Computed values

HfSnO4 [I41md] by PET-OMAD-S (machine-learned potential) -> volume 12.3 Å³/atom
AlGaP2 [P-4m2, No. 115] by PET-OMAD-S (machine-learned potential) -> volume 20.3 Å³/atom
Bi6Ca3Te2Cl8 [C2/m, No. 12] by r2SCAN+rVV10 -> volume 31.5 Å³/atom
Li4MgReO6 [C2] by DFT (r2SCAN) -> volume 8.9 Å³/atom
B2 MoW [Pm-3m] by DFT-PBE -> volume 15.9 Å³/atom
rock salt PbSe, at p = 4 GPa by PET-OMAD-S (machine-learned potential) -> volume 26.5 Å³/atom [experiment: PbSe (Fm-3m) at ambient pressure: volume = 28.67 Å³/atom (298 K, diffraction)]
Fe2CoIr [Fm-3m] by DFT-PBE -> volume 12.8 Å³/atom
LiK5O2S [P4/mmm, No. 123] by r2SCAN+rVV10 -> volume 25.8 Å³/atom
Y4PS3 [Pm-3m] by DFT-PBEsol -> volume 20.7 Å³/atom
sphalerite-type CdTe by SevenNet-0 (machine-learned potential) -> volume 36.4 Å³/atom [experiment: volume = 34.01 Å³/atom (diffraction)]
PdGeSe [F-43m] by r2SCAN+rVV10 -> volume 19.3 Å³/atom
WV2CN2 [P3m1, No. 156] by PET-MAD-S 1.6 (machine-learned potential) -> volume 9.3 Å³/atom